Within LDA, C5H12Cl2N4OZn in #2 (at 1.5 GPa) is found to have a volume of 9 Å³ per atom. Experimentally, C5H12Cl2N4OZn (P-1) at ambient pressure has a volume of 11.14 Å³/atom (100 K, diffraction).

SnGeO4 in #65 (at 300 K) was studied in r2SCAN, where its median free path (heat carriers) equals 69 nm, its median speed (heat carriers) equals 4.3 km/s and its median lifetime (heat carriers) equals 14 ps.

Within PET-OMAD-S (machine-learned potential), Ti2Pt2GePb in R3m is found to have a shear modulus (Hill average) of 54.73 GPa, a Young's modulus (Hill average) of 145.8 GPa, an elastic constant C11 of 221.6 GPa, an elastic constant C12 of 108.5 GPa, an elastic constant C13 of 101.9 GPa and an elastic constant C33 of 230.1 GPa.

Within SevenNet-0 (machine-learned potential), FeNiPt6 in #139 (remark: without LO-TO splitting) is found to have a top optical phonon of 233 cm⁻¹.